First-principles data

MACE-MPA-0+D3(BJ) (machine-learned potential) predicts that a neutral Mo vacancy (V_Mo) (next to 6 Se) in trigonal W2Mo2SSe7 [P3m1] (36-atom supercell, referenced to the pure elements) has an energy of formation of 3.75 eV.

LDA predicts that tetragonal B2AsN [P-4m2] has a V/N of 9.3 A^3/atom.

r2SCAN predicts that monoclinic Na2MnRh2Se6 [C2/m] has a paramagnetic Curie temperature θp of -6.3 K.

PBEsol predicts that MgYAu2Cd2 [P-3m1] (+1% biaxial strain in the (0001) plane) has a lowest optical phonon frequency at Γ (imaginary shown as negative) of 50.59 cm⁻¹.

r2SCAN predicts that cubic VCrIrAl [F-43m] has a real permittivity ε′ at 633 nm of 21 and an ε″(633 nm) of 21.

r2SCAN predicts that orthorhombic Y2CuGe3 [Fmmm] has an orbital-resolved DOS at EF for Y 4d (eV⁻¹ per Y atom) of 0.53, an orbital-resolved DOS at EF for Cu 3d (eV⁻¹ per Cu atom) of 0.067, an orbital-resolved DOS at EF for Ge 4s (eV⁻¹ per Ge atom) of 0.013 and an orbital-resolved DOS at EF for Ge 4p (eV⁻¹ per Ge atom) of 0.10.

r²SCAN with HSE06 band edges predicts that a S vacancy (V_S) in stannite-type CuZn2GaS4 (growth conditions giving the lowest defect formation energy) has a formation energy (charge +2, Fermi level at VBM) of 0.71 eV, a formation energy (charge +1, Fermi level at VBM) of 1.59 eV, a formation energy (charge 0, Fermi level at VBM) of 2.21 eV, a formation energy (charge -1, Fermi level at VBM) of 4.26 eV and a formation energy (charge -2, Fermi level at VBM) of 6.74 eV.

r²SCAN+U gives orthorhombic FeCr2IrO8 [Cmmm] a real permittivity ε′ at 633 nm of 1.9 and an ε″(633 nm) of 4.7.

r²SCAN+rVV10 gives CsCl-type TiRe (100)/cubic HoTe (100) a work of separation (WoS) of 3.01 J m-2, a minimum interfacial distance of 2.77 Å and a work function of TiRe minus that of HoTe of 1.34 eV.

r2SCAN predicts that Li6Sb2S7 [C2/m] has a Vzz at the Sb nucleus of -9.13 ×10²¹ V/m², an EFG asymmetry parameter η at the Sb site of 0.21, a magnitude of the Sb quadrupole coupling constant of 120 MHz and a highest-frequency Sb NQR line of 35.7 MHz.

r²SCAN+rVV10 gives C26H22Br2N2O4 [P-1] a mean C Bader volume of 9.9 Å³, a mean H Bader volume of 5.9 Å³, a mean O Bader volume of 17.1 Å³, a mean N Bader volume of 14.0 Å³ and a mean Br Bader volume of 35.4 Å³.

r²SCAN+rVV10 and r²SCAN predicts that K2SnAs2S6 [P-3] has a Frohlich constant for electrons of 1.31, an electron-polaron binding energy Eb of 39 meV, a polaronic electron mass of 0.64 m_e, a hole–LO-phonon Fröhlich coupling αh of 2.64, a polaronic binding energy of a hole of 80 meV and an effective mass of the hole polaron of 3.4 m_e.

r²SCAN + spin-orbit coupling predicts that monoclinic BaAgBiTe3 [P2_1/m] (remark: The undoped crystal's own electrons and holes change the coefficient by 10 μV/K or more up to 10¹⁸ per cm³ at 300 K, up to 10¹⁹ at 600 K and up to 10²⁰ at 900 K, and the second set's often at heavier doping and lower temperature too. Those values, of which some even have their sign reversed, hang on the gap, and on giving electrons and holes the same relaxation time. r2SCAN usually makes a gap too narrow. HSE06 gives these bands a gap of 0.54 eV) has an intrinsic carrier concentration at room temperature of 1.1e+17 per cm³, an intrinsic carrier concentration at 600 K of 5e+18 per cm³ and an intrinsic carrier concentration at 900 K of 2.2e+19 per cm³.

r²SCAN+rVV10 predicts that TiAl(101) on Ta-ended TaN(0001) (ε-TaN structure) (remark: this method failed its lab check) has an interfacial cleavage energy of 4.86 J m-2, a work of adhesion (limited to the metal's work of cohesion) of 4.09 J m-2 and a contact angle of 0 °.

r2SCAN predicts that Ti3Nb2Mn [P21/m] has a total magnetic moment per atom of 0.06 μ_B/atom.

PBEsol predicts that LiSc2AuO2Te2 [P-4m2] has a lowest optical phonon frequency at Γ (imaginary shown as negative) of 39.39 cm⁻¹.

GAM predicts that orthorhombic BaS2 [Immm] has a V/N of 31.7 A^3/atom. Measurements on BaS2 (C2/c) find a volume of 29.04 Å³/atom (diffraction).

a learned potential, Reuss's bound at 300 K, on a structure that the potential relaxed and DFT didn't gives cubic Cs2SrPdF6 [Fm-3m] a Reuss bulk modulus at room temperature from a machine-learning interatomic potential of 57.2 GPa.

r2SCAN gives monoclinic ScVO4 [P2/c] a Vzz at the Sc nucleus of -3.81 ×10²¹ V/m², an EFG asymmetry parameter η at the Sc site of 0.37, a magnitude of the Sc quadrupole coupling constant of 20.3 MHz, a highest-frequency Sc NQR line of 4.28 MHz, a Vzz at the V nucleus of -6.53 ×10²¹ V/m² and an EFG asymmetry parameter η at the V site of 0.18.

DD-RSH-CAM gives Cs vacancy in Cs2CdSn3Se8 [P212121] (site 4a at 0.25 0.88 0.05) (remark: further charges may be stable) a (0/−) acceptor level above the valence band of 0.49 eV and a (0/−) acceptor level below the conduction band of 2.12 eV.

HSE06 predicts that orthorhombic Ta4NbMo2 [Cmmm] has a polycrystalline transverse sound velocity of 1.901 km s⁻¹ and a Debye temperature (elastic) of 245.7 K.

PET-OMat-S (machine-learned potential) gives monoclinic CoPt2Ni8 [C2/m] (biaxially strained by -1% in the (010) plane) a strain energy of 1.797 meV per atom and a mean biaxial stress (tension positive) of -2.511 GPa.

revM11 predicts that rhombohedral K2MgC2O6 [R-3m] has a calculated energy band gap of 12.00 eV.

r2SCAN gives monoclinic Dy3SbO3 [C2/m] a hole–LO-phonon Fröhlich coupling αh of 1.44, a polaronic binding energy of a hole of 63 meV and an average LO phonon energy of 41 meV.

HSE06 predicts that tetragonal AlInP2 (100) [zincblende (110)] with a tetragonal CdSnP2 (110) overlayer (remark: not checked against measurements) has a valence band lineup (CdSnP2 measured from AlInP2) of 0.25 eV and a conduction band lineup (CdSnP2 measured from AlInP2) of -0.73 eV.

r²SCAN+rVV10 predicts that amorphous HfZrOxNy (Hf:Zr = 53:47, O:N = 87:13) (remark: a learned potential made the glass) has a harmonic specific heat at 100 K of 0.133 kJ/(kg K), a harmonic specific heat at 150 K of 0.202 kJ/(kg K), a harmonic specific heat at 200 K of 0.256 kJ/(kg K), a harmonic specific heat at 250 K of 0.297 kJ/(kg K), a harmonic specific heat at room temperature of 0.326 kJ/(kg K) and a harmonic specific heat at 400 K of 0.363 kJ/(kg K).

r2SCAN gives orthorhombic Ir6LiAl5 [Cmmm] a V/N of 13.2 A^3/atom.

r2SCAN gives an orthorhombic Mn5Fe(010) slab [Cmmm] (remark: on (010), nearest to Mn) a r2SCAN activation energy for dissociation of adsorbed H2O of 0.32 eV and a r2SCAN transition-state energy for H2O dissociation of -0.127 eV.

r²SCAN+rVV10 gives tetragonal RbCdIn2Br5 [I4/mcm] a Vzz at the In nucleus of 3.70 ×10²¹ V/m², an EFG asymmetry parameter η at the In site of 0.86, a magnitude of the In quadrupole coupling constant of 69.1 MHz and a highest-frequency In NQR line of 10.8 MHz.

optB88-vdW gives a neutral Hg self-interstitial (Hg_i) in monoclinic Ca2HgBr6 [C2/m] (27-atom supercell, referenced to the pure elements) (remark: doubtful: it includes the strain energy of another functional's geometry) an energy of formation of 1.00 eV.

r²SCAN+rVV10 predicts that Al substituting for Ga in MnRh2Ga [P4/mmm] (1 in 8) (remark: doubtful: it includes the strain energy of another functional's geometry) has a substitution energy of -0.66 eV.

r²SCAN+rVV10 gives amorphous Ge44S56 (remark: a learned potential made the glass; its conductivities tend to be high) a Cahill-Pohl minimum thermal conductivity at room temperature of 0.44 W m⁻¹ K⁻¹, a Cahill-Pohl minimum thermal conductivity at high temperature of 0.45 W m⁻¹ K⁻¹, a longitudinal sound velocity of 3.24 km s⁻¹ and a transverse acoustic velocity of 1.85 km s⁻¹.